Computed values

Sc5Al2 (space group R-3m) was studied in DFT (r2SCAN), where its enthalpy of formation equals -0.27 eV atom⁻¹.
Within DFT (r2SCAN), monoclinic LiBeN (space group P2₁/c) is found to have an enthalpy of formation of -1.00 eV atom⁻¹.
A disordered solid solution of ZrSiSSe (Se content 75%) (space group P4/nmm) was studied in DFT (r2SCAN), where its enthalpy of formation equals -1.24 eV atom⁻¹.
K3Bi2PuTe6 (space group C2/m) was studied in r2SCAN+rVV10, where its enthalpy of formation equals -0.97 eV atom⁻¹.
Within DFT (r2SCAN), cubic Cs₄Pa₃UO₁₂ (space group Im3̄m) is found to have an enthalpy of formation of -3.25 eV atom⁻¹.
Within DFT (PBEsol), tetragonal VCuAl₂ (space group P4/mmm) is found to have an enthalpy of formation of -0.26 eV atom⁻¹.
Within r2SCAN+rVV10, NaInSb2 (space group P-421m) is found to have an enthalpy of formation of -0.25 eV atom⁻¹.
Within DFT (r2SCAN), rhombohedral CuInAl₄S₈ (space group R3m) is found to have an enthalpy of formation of -1.06 eV atom⁻¹.
Mn5Ga2Si (space group I4/mmm) was studied in DFT (r2SCAN), where its enthalpy of formation equals -0.21 eV atom⁻¹.
Within DFT (r2SCAN), tetragonal TiNi₂Rh (space group P4/mmm) is found to have an enthalpy of formation of -0.56 eV atom⁻¹.
monoclinic CsNaPbS₂ (space group C2/m) was studied in r2SCAN+rVV10, where its enthalpy of formation equals -1.02 eV atom⁻¹.
Within DFT (r2SCAN), hexagonal Ca₂Pt₉Ga₆ (space group P6/mmm) is found to have an enthalpy of formation of -0.78 eV atom⁻¹.
Within PET-OMAD-S (machine-learned potential), cubic Ir₇Sn (space group Fm3̄m) is found to have an enthalpy of formation of 0.01 eV atom⁻¹.
Within r2SCAN+rVV10, monoclinic dithallium tritelluride (space group C2/c) is found to have an enthalpy of formation of -0.22 eV atom⁻¹. In experiments on it, the formation enthalpy is -90.2 kJ/mol (at 298 K, by electromotive force measurements).
Ti2AlN (space group R-3m) was studied in SevenNet-0 (machine-learned potential), where its enthalpy of formation equals -1.24 eV atom⁻¹.
Within r2SCAN+rVV10, tetragonal La₇GaBi₂N₂ (space group I4/mmm) is found to have an enthalpy of formation of -1.13 eV atom⁻¹.
Sc2MgZr3 (space group Cmcm) was studied in DFT (r2SCAN), where its enthalpy of formation equals 0.04 eV atom⁻¹.
rhombohedral LaVAl₂ (space group R3̄m) was studied in DFT (r2SCAN), where its enthalpy of formation equals -0.36 eV atom⁻¹.
Within DFT (r2SCAN), rhombohedral Ca₃Y₃MgS₈ (space group R3̄m) is found to have an enthalpy of formation of -2.29 eV atom⁻¹.
Within SG4, Zn2Sn2BiAsSb2 (space group P1) is found to have an enthalpy of formation of 0.03 eV atom⁻¹.
C13H17BO3 (space group P-1) was studied in r2SCAN+rVV10, where its enthalpy of formation equals -0.30 eV atom⁻¹.
Within r2SCAN+rVV10, monoclinic Li₂BaThBr₈ (space group P2/m) is found to have an enthalpy of formation of -1.94 eV atom⁻¹.
Within DFT (r2SCAN), tetragonal BaAu₂In₂ (space group I4/mmm) is found to have an enthalpy of formation of -0.65 eV atom⁻¹.
Within DFT (r2SCAN), MoW2C (space group Cmcm) is found to have an enthalpy of formation of 0.16 eV atom⁻¹.
Within MACE-MPA-0 (machine-learned potential), cubic niobium dioxide (space group Pa3̄) is found to have an enthalpy of formation of -2.45 eV atom⁻¹. As measured, NbO2 (I41/a) has a formation enthalpy of -799.3 kJ/mol, or -2.761 eV/atom (298 K).
monoclinic Tm₂GeTe₄ (space group C2/m) was studied in r2SCAN+rVV10, where its enthalpy of formation equals -1.13 eV atom⁻¹.
TiRh (space group P4/mmm) was studied in AM05, where its enthalpy of formation equals -0.73 eV atom⁻¹. Experiment gives TiRh (phase not stated) a formation enthalpy of -143 kJ/mol (calorimetry at 1400 K, high-temperature mixing calorimetry).
Within DFT (r2SCAN), hexagonal CePtSnH₂ (space group P6₃/mmc) is found to have an enthalpy of formation of -0.79 eV atom⁻¹.
orthorhombic ZnGaAlO₄ (space group Imma) was studied in DFT (r2SCAN), where its enthalpy of formation equals -2.45 eV atom⁻¹.
Within PET-MAD-S 1.6 (machine-learned potential), In3Se2S2 (space group Imma) is found to have an enthalpy of formation of -0.66 eV atom⁻¹.
monoclinic C₇H₇IO₃ (space group P2₁/c) was studied in r2SCAN+rVV10, where its enthalpy of formation equals -0.31 eV atom⁻¹.
Within DFT (r2SCAN), orthorhombic La₃Mg₄Ge₄ (space group Immm) is found to have an enthalpy of formation of -0.67 eV atom⁻¹.